Calculated properties

1. lithium zinc antimonide (#216): HSE06 calculated least direct gap 1.57 eV, calculated band gap with spin-orbit coupling 1.16 eV
2. Tm2Te3 (Fddd): HSE06 (remark: 4f levels left out) calculated least direct gap 1.09 eV
3. bismuth zinc scandium oxide (BiZn₂ScO₆) (#146): HSE06 calculated least direct gap 2.92 eV, calculated band gap with spin-orbit coupling 2.95 eV, calculated least direct gap with spin-orbit coupling 2.95 eV
4. neptunium hafnium sulfide (NpHfS₄) (#12): r2SCAN+rVV10 calculated least direct gap 1.26 eV, calculated band gap with spin-orbit coupling 1.14 eV
5. silver hafnium telluride (Ag₄HfTe₄) (#121): r2SCAN+rVV10 calculated least direct gap 2.01 eV, calculated band gap with spin-orbit coupling 1.73 eV
6. InGeF₇ (#4): r²SCAN calculated least direct gap 4.29 eV
7. actinium bismuth tin oxide (AcBiSnO₆) (#163): HSE06 calculated least direct gap 3.48 eV, calculated band gap with spin-orbit coupling 3.38 eV, calculated least direct gap with spin-orbit coupling 3.38 eV
8. TlYP2S6 (P21): r²SCAN calculated least direct gap 2.71 eV, calculated band gap with spin-orbit coupling 2.45 eV
9. ScNaPo₂ (#166): HSE06 calculated least direct gap 1.82 eV, calculated band gap with spin-orbit coupling 0.24 eV, calculated least direct gap with spin-orbit coupling 0.87 eV
10. Sr(ClO₄)₂·4H₂O (#2): HSE06 calculated least direct gap 7.79 eV, calculated band gap with spin-orbit coupling 7.78 eV
11. LiCaIrH6 (F-43m): HSE06 calculated least direct gap 4.90 eV, calculated band gap with spin-orbit coupling 4.55 eV, calculated least direct gap with spin-orbit coupling 4.61 eV
12. 4H-tin(IV) sulfide: HSE06+D3 calculated least direct gap 2.37 eV, density 4.64 g/cm³, energy above competing phases -81 meV/atom [experimental value: SnS2 (P-3m1): smallest direct gap = 2.88 eV (optical measurement); SnS2 (hexagonal, P-3m1): density = 4.5 g/cm³]